Task: estimate the r²SCAN result for tetragonal LaScPd5Si2 (P4/mmm).
Answer: bulk modulus 131 GPa

Q: What does PET-OMat-S (machine-learned potential) give for Ti3Rh (Pm-3m)?
A: The lowest zone-center optical phonon frequency (negative if imaginary) is 111.7 1/cm.

Task: estimate the r²SCANh result for alpha-cadmium sulfate.
Answer: calculated electronic band gap 5.04 eV

Task: estimate the r²SCAN+rVV10 shifted to the HSE06 gap result for monoclinic CH4FMgNa3O7P2 (P21/m).
Answer: refractive index at 589 nm in a direction 17° from the a axis 1.55, refractive index at 589 nm at 11° to the c axis 1.56 and real part of the refractive index for E ∥ b at 589 nm 1.57

Task: estimate the r²SCAN shifted to the HSE06 gap with spin–orbit coupling result for K2Na4BiSb (P-6m2).
Answer: long-wavelength refractive index 3.44, ε∞ 11.9, optical constant n at 589 nm 3.25, double refraction at long wavelengths 0.338, refractive-index anisotropy at 589 nm 0.537 and absorption threshold for vertical transitions at α = 1 μm⁻¹ 0.31 eV

Task: estimate the r²SCAN+rVV10 result for amorphous Si87Al13 oxynitride with 76% N (remark: a learned potential made the glass).
Answer: mass density 2.95 g/cm^3

Task: estimate the r²SCAN result for Fr3Ru2O8 (R-3m).
Answer: electric field gradient (EFG) Vzz at ruthenium nuclei 6.38 ×10²¹ V/m², EFG asymmetry parameter η at the Ru site 0.00, absolute value of the nuclear quadrupole coupling constant of ruthenium 70.9 MHz and frequency of the uppermost Ru NQR line 21.3 MHz

Q: What does r²SCAN+rVV10 give for amorphous tantalum bismuth oxide (Ta0.57Bi0.43O2.07) (remark: a learned potential made the glass; this method failed its lab check; its conductivities tend to be low)?
A: The harmonic Allen-Feldman heat conductivity at 300 K is 0.612 W/m-K and the thermal diffusivity α at 300 K is 0.282 mm²/s.

Q: What does r²SCAN give for tetragonal BaCoRhGe2 (I-4m2)?
A: The Ba-5d N(EF) per eV per Ba atom is 0.17, the Co-3d N(EF) per eV per Co atom is 0.41, the Rh-4d N(EF) per eV per Rh atom is 0.18, the Ge-4s N(EF) per eV per Ge atom is 0.028 and the Ge-4p N(EF) per eV per Ge atom is 0.19.

Task: estimate the r²SCAN result for orthorhombic Li4O (Pmmn) (remark: the magnetic order is undecided).
Answer: largest site-resolved magnetic moment 0.03 Bohr magnetons, volume magnetization μ0M 0.01 T and absolute spin polarisation at the Fermi level 1 %

Q: What does r²SCAN with HSE06 band edges give for P at the As position (PAs) in tetragonal zinc diarsenide (P43212) (Wyckoff site 8b, x = 0.0, y = 0.98, z = 0.87, growth conditions minimizing the defect formation energy)?
A: The E_f(q = 0, EF = E_VBM) is 0.10 eV.

Q: What does vdW-DF2 give for wulfenite (lead molybdate) (I41/a)?
A: The single-crystal elastic constant C33 is 85.8 GPa, the single-crystal elastic constant C44 is 25.0 GPa and the single-crystal elastic constant C66 is 34.1 GPa.
In the lab, it shows a C33 of 92 GPa (ultrasound velocities), a C44 of 26.4 GPa (wulfenite, single crystal, 298 K) and a C66 of 33.7 GPa (wulfenite, 298 K).

Q: What does r²SCAN+rVV10 give for Pb2Hf3S8 (C2/m)?
A: The volume per atom is 24.8 Å³/atom.

Q: What does HSE give for Rb2AgLuF6 (Fm-3m)?
A: The calculated minimum direct band gap is 5.01 eV and the calculated band-gap energy (incl. SOC) is 4.66 eV.

Task: estimate the r²SCAN result for tetragonal Y3Ru2Hg (P4/mmm).
Answer: calculated electronic band gap 0.00 eV

Task: estimate the r²SCAN+rVV10 result for the (10-10) surface plane of rhombohedral GaC3NH12 (R3m).
Answer: γ_surf 0.10 J/m^2

Task: estimate the r²SCAN result for tetragonal Sc2NiIn (P4/mmm).
Answer: formation energy from the elements -0.53 eV atom⁻¹

Q: What does r²SCAN give for hexagonal Sc4C2BiS (P-6m2)?
A: The density of electronic states at εF is 0.21 per eV per atom.

Q: What does r²SCAN give for hexagonal Sc2Ru3Ir (P63/mmc)?
A: The G is 67.3 GPa, the Young's modulus E is 183 GPa, the Poisson coefficient is 0.36, the ρ is 10 g/cm^3, the bulk modulus −V(∂P/∂V) is 214 GPa and the Ranganathan–Ostoja-Starzewski anisotropy index is 0.28.

Task: estimate the r²SCAN+rVV10 result for tetragonal K2MgSnTe4 (I-42m) (remark: without LO-TO splitting).
Answer: highest Γ-point phonon frequency 255 1/cm

Task: estimate the r²SCAN+rVV10 result for trigonal NiTeSe (P3m1).
Answer: relaxation strain of the exfoliated layer -2.6 %, interlayer spacing in the crystal 5.09 Å and closest atomic contact between neighboring layers 3.34 Å

Task: estimate the r²SCAN+rVV10 result for triclinic C22H30N4O2 (P-1).
Answer: occupation n_2p per N atom 3.2 and mean energy of the filled nitrogen 2p states measured from the valence band edge -5.01 eV

Q: What does DD-RSH-CAM give for a Si-on-Mg antisite defect (SiMg) in forsterite (magnesium orthosilicate) (Pnma) (on the 4c site with fractional coordinates (0.22, 0.25, 0.49)) (remark: further charges may be stable)?
A: The (+2/0) transition level above the valence band is 6.57 eV and the (+2/0) transition level below the conduction band is 2.54 eV.

Task: estimate the DD-RSH-CAM result for interstitial H in Cu3TaTe4 (P-43m).
Answer: (+1/0) donor level above the valence band 0.63 eV, (+1/0) donor level below the conduction band 1.23 eV, (0/-1) acceptor level above the valence band 0.83 eV and (0/-1) acceptor level below the conduction band 1.02 eV

Task: estimate the r²SCAN with HSE06 band edges result for Sn at the Bi position (SnBi) in monoclinic bismuth orthoborate (P21/c).
Answer: emission bandwidth at 300 K for electron capture by a center of charge 0 0.72 eV

Task: estimate the GGA-PBEsol result for orthorhombic Ti4Ta4SiGe3 (Amm2) ((100) in-plane biaxial strain of -2.4%).
Answer: longest Ge bond length in the first coordination shell 2.728 Å and out-of-plane strain normal to (100) 1.146 %

Q: What does r²SCAN give for tungsten?
A: The ⟨q_Bader⟩(W) is 0.00 e.

Q: What does r²SCAN give for KTlZrF6 (P-31c)?
A: The occupation n_3p per K atom is 6.0, the mean energy of the filled potassium 3p states measured from the valence band edge is -10.53 eV, the occupation n_6s per Tl atom is 1.9, the mean energy of the filled thallium 6s states measured from the valence band edge is -1.43 eV, the occupation n_6p per Tl atom is 0.3 and the mean energy of the filled thallium 6p states measured from the valence band edge is -2.91 eV.

Q: What does HSE give for orthorhombic perovskite MgTiO3 (Pnma)?
A: The calculated electronic band gap is 3.96 eV.
When MgTiO3 (R-3) is measured, the band gap is 3.7 eV (298 K).

Q: What does r²SCAN give for tetragonal Sc5Ni4Rh (P4/mmm)?
A: The G is 52.3 GPa, the Young's modulus E is 137 GPa, the Poisson coefficient is 0.31, the ρ is 5.92 g/cm^3, the bulk modulus −V(∂P/∂V) is 123 GPa and the Ranganathan–Ostoja-Starzewski anisotropy index is 0.00.

Q: What does GGA-PBEsol give for the (100) surface plane of orthorhombic perovskite SmRhO3 (8.6 Å thin film)?
A: The γ_surf is 1.40 J/m^2.

Task: estimate the r²SCAN result for a neutral Nb vacancy defect (VNb) in weberite-type Gd3NbO7 (Cmcm) (niobium chemical potential at its upper limit).
Answer: defect formation energy (no ionic relaxation) 18.60 eV and variation of the total magnetic moment 1 Bohr magnetons